Computed values

- zinc-blende ZnS (space group F-43m): PET-OMat-S (machine-learned potential) mean atomic volume 20.2 A^3/atom [experiment: volume 19.84 Å³/atom (diffraction)]
- Ni3In2Ga (space group P6/mmm, No. 191): r2SCAN+rVV10 calculated density 8.28 g/cm³, energy relative to the most stable decomposition products 57 meV per atom, atomisation energy per atom 4.08 eV/atom, electronic density of states at the Fermi level N(E_F) 0.36 per eV per atom
- dipotassium diselenide (space group P6_3/mmc, No. 194): r2SCAN+rVV10 mean atomic volume 33.0 A^3/atom
- TiS2 (space group Pbcn): LDA (remark: doubtful: it includes the strain energy of another functional's geometry) formation energy from the elements -1.42 eV/atom [experiment: TiS2 (hexagonal, P-3m1): formation enthalpy -407.1 kJ/mol (298 K)]
- TiTaAl2 (space group I4/mmm, No. 139): r2SCAN room-temperature resistivity 16.4 μΩ cm
- cupric selenide (space group Pmmn, No. 59): r2SCAN+rVV10 smallest principal plasma frequency ħω_p 1.55 eV, fraction of incident solar radiation absorbed by a flat surface 50 %, Q_LSP (−ε′/ε″) at 633 nm 0.48, reflectivity R(λ = 633 nm) 40 %, visible light transmittance of a film 10 nm thick 77 %, reflectance contrast between polarisations at 633 nm 79 points
- Lu2SnTe4 (space group C2/m, No. 12): r2SCAN+rVV10 formation energy from the elements -1.14 eV/atom
- Ca2Au2Bi (space group Cmmm, No. 65): PBE calculated density 8.73 g/cm³, energy relative to the most stable decomposition products -12 meV per atom, atomisation energy per atom 3.27 eV/atom, electronic density of states at the Fermi level N(E_F) 0.28 per eV per atom